Calculated properties

K2Po5 [C2/m]; r²SCAN+rVV10; cell volume per atom: 40.0 Å³ per atom
rock-salt ytterbium(II) sulfide; PET-OMat, Reuss's bound at 300 K, on a structure that the potential relaxed and DFT didn't; incompressibility: 99 GPa [measured: bulk modulus 72 GPa (powder, high-pressure X-ray diffraction)]
gallium arsenide (100) [F$\bar{4}$3m] grown on osmium diphosphide (101) [Pnnm]; r²SCAN+rVV10 with HSE06 band edges; hole barrier from GaAs into OsP$_{2}$: -0.0695 eV; electron barrier from OsP$_{2}$ into GaAs: -0.140 eV
Ba3Ta2Se9 [P21/c]; revTPSS; cell volume per atom: 28.5 Å³ per atom [measured: volume 28.37 Å³/atom (273 K, diffraction)]
BaAlGe [P-6m2], neutral Ba vacancy, Ba-rich; r2SCAN; formation energy of the unrelaxed defect: 2.81 eV
orthorhombic HfNbB$_{2}$ [#38]; vdW-DF-cx; average DOS within approximately ±0.2 eV of the Fermi level: 0.351 states/eV per atom; mean Fermi speed: 5.112 10⁵ m/s
MgSc2O4 [Cmcm]; r2SCAN; cell volume per atom: 10.9 Å³ per atom
Li2TlAlO4 [I-42m]; r2SCAN; electron band mass: 0.36 m₀
rhombohedral MoTeO$_{6}$ [#148], substitutional N impurity at the O site; HSE06; charge-state transition level (3+/2+) referenced to the VBM: 1.94 eV; charge-state transition level (3+/2+) under the CBM: 0.94 eV
HfNI [R-3m]; r²SCAN with spin–orbit coupling (remark: The undoped crystal's own electrons and holes change the coefficient by 10 μV/K or more up to 10¹⁸ per cm³ at 900 K, and the second set's often at heavier doping and lower temperature too. Those values hang on the gap, and on giving electrons and holes the same relaxation time. r2SCAN usually makes a gap too narrow. HSE06 gives these bands a gap of 1.32 eV); thermoelectric power of the undoped crystal at 600 K with density-of-states scattering: 543 μV K⁻¹; thermoelectric power of the undoped crystal at 900 K with density-of-states scattering: 319 μV K⁻¹
La3PdIn5 [P-62m]; r2SCAN; interband imaginary permittivity ε″ at 0.5 eV: 27; interband imaginary permittivity ε″ at 0.75 eV: 27; interband imaginary permittivity ε″ at 1 eV: 35; interband imaginary permittivity ε″ at 1.25 eV: 35; interband imaginary permittivity ε″ at 1.5 eV: 27; interband imaginary permittivity ε″ at 2 eV: 25
monoclinic BiGa$_{4}$Zn [#12]; r2SCAN; unscreened Drude plasma frequency ħω_p: 3.25 eV; minimum Drude plasma frequency over polarization directions: 2.65 eV; lowest plasmon frequency: 13.51 eV; Q$_{LSP}$ (−ε′/ε″) at 633 nm: 0.15; fraction of incident sunlight absorbed by an opaque specimen: 31 %; visible light transmittance of a 10 nm film: 9 %
hexagonal Pd$_{2}$Ca$_{6}$Si [#189]; r2SCAN; E$_{f}$: -0.47 eV atom⁻¹
rhombohedral Ni$_{2}$LaSi [#166]; r2SCAN; EFG V$_{zz}$ (La): -20.4 ×10²¹ V/m²; asymmetry parameter of the electric field gradient at La: 0.00; magnitude of e²qQ/h at the La site: 102 MHz; highest NQR transition frequency for La: 21.8 MHz; EFG V$_{zz}$ (Ni): 4.09 ×10²¹ V/m²; asymmetry parameter of the electric field gradient at Ni: 0.00
triclinic C$_{20}$H$_{20}$CdN$_{2}$O$_{8}$ [#2]; r²SCAN+rVV10; E above hull: 189 meV atom⁻¹; cohesive energy E$_{c}$: 4.96 eV atom⁻¹; density: 1.88 g/cm^3
rhombohedral Ga$_{2}$TeS [#160]; r²SCAN+D3(BJ); E$_{f}$: -0.54 eV atom⁻¹
hexagonal Cu$_{3}$Pd [#194], (10$\bar{1}$0) surface plane, 9.0 Å film; r²SCAN+D3(BJ); average DOS within approximately ±0.2 eV of the Fermi level: 0.260 states/eV per atom
monoclinic PtPdSe$_{4}$ [#10]; r²SCAN+rVV10; plasma frequency ω$_{p}$: 2.98 eV; root mean square (RMS) electron velocity on the Fermi surface: 4.64 ×10⁵ m/s; product of electrical resistivity ρ and carrier mean free path λ: 27.7 ×10⁻¹⁶ Ω m²; smallest principal plasma frequency: 2.59 eV; largest principal value of ω$_{p}$: 3.55 eV; resistivity × MFP along the best axis: 20.8 ×10⁻¹⁶ Ω m²
rhombohedral Pu$_{3}$PbK$_{3}$S$_{8}$ [#166]; r²SCAN+rVV10; density of states at the Fermi level with spin-orbit coupling: 0.87 per eV per atom
rhombohedral InWTi$_{6}$ [#166]; r2SCAN; magnetic moment per atom: 0.00 μ_B/atom
monoclinic Sn$_{2}$In$_{2}$Ba$_{2}$As [#12]; r2SCAN; magnitude of e²qQ/h at the In site: 164 MHz; highest NQR transition frequency for In: 27.2 MHz; EFG V$_{zz}$ (Sn): -18.4 ×10²¹ V/m²; asymmetry parameter of the electric field gradient at Sn: 0.38; EFG V$_{zz}$ (As): 20.1 ×10²¹ V/m²; asymmetry parameter of the electric field gradient at As: 0.01
rhombohedral CdNi$_{2}$AgSc$_{4}$ [#166]; r2SCAN; E$_{f}$: -0.32 eV atom⁻¹
rhombohedral Sb$_{2}$AsTe [#166]; r²SCAN+rVV10; reflectance at a wavelength of 450 nm: 90 %; reflectance at a wavelength of 550 nm: 90 %; reflectance at a wavelength of 633 nm: 90 %; reflectance at a wavelength of 650 nm: 90 %
rhombohedral Au$_{2}$Sc$_{2}$C [#166]; PBEsol; resistivity–mean free path product in the basal plane: 24.00 10⁻¹⁶ Ω m²; ρ$_{0}$ × λ (∥ c): 29.98 10⁻¹⁶ Ω m²; ν (Hill average): 0.343; speed of sound (longitudinal, polycrystalline): 4.207 km s⁻¹; transverse sound velocity v$_{t}$ of the polycrystalline aggregate: 2.057 km s⁻¹; Debye temperature Θ$_{D}$ from the average sound velocity: 269.8 K